{"formula": "Li₄Np₃VSe₈", "sg": "No. 166", "xc": "r2SCAN meta-GGA", "ħω_p [eV]": 1.21, "root-mean-square Fermi velocity [×10⁵ m/s]": 2.58, "bulk resistivity × electron mean free path [×10⁻¹⁶ Ω m²]": 89.9, "ħω_p,min [eV]": 0.15, "maximum Drude plasma frequency [eV]": 1.48, "ρλ product along the best axis [×10⁻¹⁶ Ω m²]": 60.3}
{"formula": "YAu₂", "sg": "No. 63", "xc": "r2SCAN meta-GGA", "ħω_p [eV]": 4.57, "root-mean-square Fermi velocity [×10⁵ m/s]": 5.74, "bulk resistivity × electron mean free path [×10⁻¹⁶ Ω m²]": 15.6, "ħω_p,min [eV]": 3.65, "maximum Drude plasma frequency [eV]": 5.27, "ρλ product along the best axis [×10⁻¹⁶ Ω m²]": 12.6}
{"formula": "NiCu₂", "sg": "No. 63", "xc": "r2SCAN meta-GGA", "ħω_p [eV]": 5.07, "root-mean-square Fermi velocity [×10⁵ m/s]": 5.43, "bulk resistivity × electron mean free path [×10⁻¹⁶ Ω m²]": 10.7, "ħω_p,min [eV]": 3.80, "maximum Drude plasma frequency [eV]": 5.61, "ρλ product along the best axis [×10⁻¹⁶ Ω m²]": 9.11}
{"formula": "YThAl₆", "sg": "No. 187", "xc": "r2SCAN meta-GGA", "ħω_p [eV]": 2.90, "root-mean-square Fermi velocity [×10⁵ m/s]": 6.21, "bulk resistivity × electron mean free path [×10⁻¹⁶ Ω m²]": 38.3, "ħω_p,min [eV]": 2.11, "maximum Drude plasma frequency [eV]": 4.04, "ρλ product along the best axis [×10⁻¹⁶ Ω m²]": 22.3}
{"formula": "YZn₂Al", "sg": "No. 63", "xc": "r2SCAN meta-GGA", "ħω_p [eV]": 4.54, "root-mean-square Fermi velocity [×10⁵ m/s]": 5.74, "bulk resistivity × electron mean free path [×10⁻¹⁶ Ω m²]": 14.8, "ħω_p,min [eV]": 4.40, "maximum Drude plasma frequency [eV]": 4.79, "ρλ product along the best axis [×10⁻¹⁶ Ω m²]": 12.2}
{"formula": "Ti₂FeP", "sg": "No. 11", "xc": "r2SCAN meta-GGA", "ħω_p [eV]": 2.23, "root-mean-square Fermi velocity [×10⁵ m/s]": 2.16, "bulk resistivity × electron mean free path [×10⁻¹⁶ Ω m²]": 22.9, "ħω_p,min [eV]": 1.97, "maximum Drude plasma frequency [eV]": 2.40, "ρλ product along the best axis [×10⁻¹⁶ Ω m²]": 20.5}
{"formula": "Ir₂PtZn₈", "sg": "No. 65", "xc": "r2SCAN meta-GGA", "ħω_p [eV]": 4.62, "root-mean-square Fermi velocity [×10⁵ m/s]": 5.51, "bulk resistivity × electron mean free path [×10⁻¹⁶ Ω m²]": 13.7, "ħω_p,min [eV]": 3.84, "maximum Drude plasma frequency [eV]": 5.67, "ρλ product along the best axis [×10⁻¹⁶ Ω m²]": 8.89}
{"formula": "FeCoAl₂", "sg": "No. 51", "xc": "r2SCAN meta-GGA", "ħω_p [eV]": 3.83, "root-mean-square Fermi velocity [×10⁵ m/s]": 3.71, "bulk resistivity × electron mean free path [×10⁻¹⁶ Ω m²]": 13.6, "ħω_p,min [eV]": 3.09, "maximum Drude plasma frequency [eV]": 4.25, "ρλ product along the best axis [×10⁻¹⁶ Ω m²]": 8.96}
{"formula": "V₂Ni₃Ru", "sg": "No. 65", "xc": "r2SCAN meta-GGA", "ħω_p [eV]": 3.23, "root-mean-square Fermi velocity [×10⁵ m/s]": 2.24, "bulk resistivity × electron mean free path [×10⁻¹⁶ Ω m²]": 12.5, "ħω_p,min [eV]": 2.63, "maximum Drude plasma frequency [eV]": 3.72, "ρλ product along the best axis [×10⁻¹⁶ Ω m²]": 9.48}
{"formula": "Hf₄CoCu", "sg": "No. 123", "xc": "r2SCAN meta-GGA", "ħω_p [eV]": 3.73, "root-mean-square Fermi velocity [×10⁵ m/s]": 3.80, "bulk resistivity × electron mean free path [×10⁻¹⁶ Ω m²]": 15.4, "ħω_p,min [eV]": 2.95, "maximum Drude plasma frequency [eV]": 4.07, "ρλ product along the best axis [×10⁻¹⁶ Ω m²]": 12.7}
{"formula": "ScIr4B4", "sg": "P42/nmc", "xc": "r2SCAN meta-GGA", "ħω_p [eV]": 3.76, "root-mean-square Fermi velocity [×10⁵ m/s]": 3.92, "bulk resistivity × electron mean free path [×10⁻¹⁶ Ω m²]": 15.0, "ħω_p,min [eV]": 2.75, "maximum Drude plasma frequency [eV]": 4.18, "ρλ product along the best axis [×10⁻¹⁶ Ω m²]": 12.5}
{"formula": "Fe₂NiPd₉", "sg": "No. 123", "xc": "r2SCAN meta-GGA", "ħω_p [eV]": 5.14, "root-mean-square Fermi velocity [×10⁵ m/s]": 4.39, "bulk resistivity × electron mean free path [×10⁻¹⁶ Ω m²]": 11.6, "ħω_p,min [eV]": 4.97, "maximum Drude plasma frequency [eV]": 5.23, "ρλ product along the best axis [×10⁻¹⁶ Ω m²]": 10.9}
{"formula": "Ba3Ni3Ga8", "sg": "Immm", "xc": "r2SCAN meta-GGA", "ħω_p [eV]": 3.04, "root-mean-square Fermi velocity [×10⁵ m/s]": 4.61, "bulk resistivity × electron mean free path [×10⁻¹⁶ Ω m²]": 26.5, "ħω_p,min [eV]": 2.72, "maximum Drude plasma frequency [eV]": 3.43, "ρλ product along the best axis [×10⁻¹⁶ Ω m²]": 20.8}
{"formula": "SmMgPt", "sg": "No. 189", "xc": "r2SCAN meta-GGA", "ħω_p [eV]": 3.49, "root-mean-square Fermi velocity [×10⁵ m/s]": 3.47, "bulk resistivity × electron mean free path [×10⁻¹⁶ Ω m²]": 15.5, "ħω_p,min [eV]": 2.89, "maximum Drude plasma frequency [eV]": 4.47, "ρλ product along the best axis [×10⁻¹⁶ Ω m²]": 9.94}
{"formula": "Y6AgIn", "sg": "I4/mmm", "xc": "r2SCAN meta-GGA", "ħω_p [eV]": 1.93, "root-mean-square Fermi velocity [×10⁵ m/s]": 2.71, "bulk resistivity × electron mean free path [×10⁻¹⁶ Ω m²]": 39.6, "ħω_p,min [eV]": 0.66, "maximum Drude plasma frequency [eV]": 2.32, "ρλ product along the best axis [×10⁻¹⁶ Ω m²]": 27.7}
{"formula": "Zr₂Zn₃Sn", "sg": "No. 69", "xc": "r2SCAN meta-GGA", "ħω_p [eV]": 2.90, "root-mean-square Fermi velocity [×10⁵ m/s]": 4.14, "bulk resistivity × electron mean free path [×10⁻¹⁶ Ω m²]": 26.8, "ħω_p,min [eV]": 2.15, "maximum Drude plasma frequency [eV]": 3.96, "ρλ product along the best axis [×10⁻¹⁶ Ω m²]": 15.8}
{"formula": "La2Pt5Si", "sg": "Imm2", "xc": "r2SCAN meta-GGA", "ħω_p [eV]": 4.05, "root-mean-square Fermi velocity [×10⁵ m/s]": 7.42, "bulk resistivity × electron mean free path [×10⁻¹⁶ Ω m²]": 23.0, "ħω_p,min [eV]": 2.21, "maximum Drude plasma frequency [eV]": 4.78, "ρλ product along the best axis [×10⁻¹⁶ Ω m²]": 16.7}
{"formula": "Hf4Ti2In3N3", "sg": "C2/c", "xc": "r2SCAN meta-GGA", "ħω_p [eV]": 3.04, "root-mean-square Fermi velocity [×10⁵ m/s]": 3.70, "bulk resistivity × electron mean free path [×10⁻¹⁶ Ω m²]": 21.1, "ħω_p,min [eV]": 2.83, "maximum Drude plasma frequency [eV]": 3.14, "ρλ product along the best axis [×10⁻¹⁶ Ω m²]": 20.5}
{"formula": "HfZrO", "sg": "No. 14", "xc": "r2SCAN meta-GGA", "ħω_p [eV]": 2.96, "root-mean-square Fermi velocity [×10⁵ m/s]": 4.22, "bulk resistivity × electron mean free path [×10⁻¹⁶ Ω m²]": 24.7, "ħω_p,min [eV]": 2.35, "maximum Drude plasma frequency [eV]": 3.60, "ρλ product along the best axis [×10⁻¹⁶ Ω m²]": 17.1}
{"formula": "Ca₃Pd₃Cu", "sg": "No. 63", "xc": "r2SCAN meta-GGA", "ħω_p [eV]": 3.71, "root-mean-square Fermi velocity [×10⁵ m/s]": 5.38, "bulk resistivity × electron mean free path [×10⁻¹⁶ Ω m²]": 20.1, "ħω_p,min [eV]": 3.62, "maximum Drude plasma frequency [eV]": 3.77, "ρλ product along the best axis [×10⁻¹⁶ Ω m²]": 19.1}
{"formula": "C49 HfSi2", "sg": "Cmcm", "expt.": "plasma energy 1.5 eV (Drude parameters from optical data collated by Nava et al.)", "xc": "r2SCAN meta-GGA", "ħω_p [eV]": 3.93, "root-mean-square Fermi velocity [×10⁵ m/s]": 6.67, "bulk resistivity × electron mean free path [×10⁻¹⁶ Ω m²]": 22.6, "ħω_p,min [eV]": 2.67, "maximum Drude plasma frequency [eV]": 4.67, "ρλ product along the best axis [×10⁻¹⁶ Ω m²]": 16.6}
{"formula": "LaCo₃B", "sg": "No. 74", "xc": "r2SCAN meta-GGA", "ħω_p [eV]": 2.25, "root-mean-square Fermi velocity [×10⁵ m/s]": 2.14, "bulk resistivity × electron mean free path [×10⁻¹⁶ Ω m²]": 24.4, "ħω_p,min [eV]": 1.71, "maximum Drude plasma frequency [eV]": 2.83, "ρλ product along the best axis [×10⁻¹⁶ Ω m²]": 17.9}
{"formula": "GdIr3B2", "sg": "P6/mmm", "xc": "r2SCAN meta-GGA", "ħω_p [eV]": 4.00, "root-mean-square Fermi velocity [×10⁵ m/s]": 7.74, "bulk resistivity × electron mean free path [×10⁻¹⁶ Ω m²]": 25.2, "ħω_p,min [eV]": 3.81, "maximum Drude plasma frequency [eV]": 4.35, "ρλ product along the best axis [×10⁻¹⁶ Ω m²]": 24.3}
{"formula": "Ag₅Sn₂Se₇", "sg": "No. 5", "xc": "r2SCAN+rVV10", "ħω_p [eV]": 1.62, "root-mean-square Fermi velocity [×10⁵ m/s]": 2.47, "bulk resistivity × electron mean free path [×10⁻¹⁶ Ω m²]": 50.0, "ħω_p,min [eV]": 1.24, "maximum Drude plasma frequency [eV]": 1.87, "ρλ product along the best axis [×10⁻¹⁶ Ω m²]": 37.1}
{"formula": "Rb3Pa2PuTe6", "sg": "C2/m", "xc": "r2SCAN+rVV10", "ħω_p [eV]": 0.52, "root-mean-square Fermi velocity [×10⁵ m/s]": 1.06, "bulk resistivity × electron mean free path [×10⁻¹⁶ Ω m²]": 248, "ħω_p,min [eV]": 0.35, "maximum Drude plasma frequency [eV]": 0.59, "ρλ product along the best axis [×10⁻¹⁶ Ω m²]": 190}
{"formula": "Ca₆Pd₅In", "sg": "No. 71", "xc": "r2SCAN meta-GGA", "ħω_p [eV]": 4.15, "root-mean-square Fermi velocity [×10⁵ m/s]": 5.40, "bulk resistivity × electron mean free path [×10⁻¹⁶ Ω m²]": 17.1, "ħω_p,min [eV]": 4.02, "maximum Drude plasma frequency [eV]": 4.33, "ρλ product along the best axis [×10⁻¹⁶ Ω m²]": 16.2}
{"formula": "Ca₅Pd₆P₆", "sg": "No. 51", "xc": "r2SCAN meta-GGA", "ħω_p [eV]": 3.16, "root-mean-square Fermi velocity [×10⁵ m/s]": 4.80, "bulk resistivity × electron mean free path [×10⁻¹⁶ Ω m²]": 26.3, "ħω_p,min [eV]": 1.84, "maximum Drude plasma frequency [eV]": 4.32, "ρλ product along the best axis [×10⁻¹⁶ Ω m²]": 14.6}
{"formula": "Ba4LuRe2O12", "sg": "R-3m", "xc": "r2SCAN meta-GGA", "ħω_p [eV]": 0.78, "root-mean-square Fermi velocity [×10⁵ m/s]": 1.19, "bulk resistivity × electron mean free path [×10⁻¹⁶ Ω m²]": 104, "ħω_p,min [eV]": 0.68, "maximum Drude plasma frequency [eV]": 0.83, "ρλ product along the best axis [×10⁻¹⁶ Ω m²]": 97.1}
{"formula": "YFe₂BC", "sg": "No. 63", "xc": "r2SCAN meta-GGA", "ħω_p [eV]": 2.52, "root-mean-square Fermi velocity [×10⁵ m/s]": 3.23, "bulk resistivity × electron mean free path [×10⁻¹⁶ Ω m²]": 27.1, "ħω_p,min [eV]": 1.36, "maximum Drude plasma frequency [eV]": 2.95, "ρλ product along the best axis [×10⁻¹⁶ Ω m²]": 20.4}
{"formula": "Hf₂MnRu", "sg": "No. 123", "xc": "r2SCAN meta-GGA", "ħω_p [eV]": 3.23, "root-mean-square Fermi velocity [×10⁵ m/s]": 3.35, "bulk resistivity × electron mean free path [×10⁻¹⁶ Ω m²]": 17.4, "ħω_p,min [eV]": 2.75, "maximum Drude plasma frequency [eV]": 4.03, "ρλ product along the best axis [×10⁻¹⁶ Ω m²]": 12.0}
{"formula": "UPtAl", "sg": "No. 189", "xc": "r2SCAN meta-GGA", "ħω_p [eV]": 1.59, "root-mean-square Fermi velocity [×10⁵ m/s]": 1.86, "bulk resistivity × electron mean free path [×10⁻¹⁶ Ω m²]": 39.8, "ħω_p,min [eV]": 1.35, "maximum Drude plasma frequency [eV]": 1.98, "ρλ product along the best axis [×10⁻¹⁶ Ω m²]": 24.3}
{"formula": "Ca3Pt5Ga6", "sg": "Pmmn", "xc": "r2SCAN meta-GGA", "ħω_p [eV]": 3.91, "root-mean-square Fermi velocity [×10⁵ m/s]": 4.69, "bulk resistivity × electron mean free path [×10⁻¹⁶ Ω m²]": 16.4, "ħω_p,min [eV]": 2.38, "maximum Drude plasma frequency [eV]": 5.16, "ρλ product along the best axis [×10⁻¹⁶ Ω m²]": 10.0}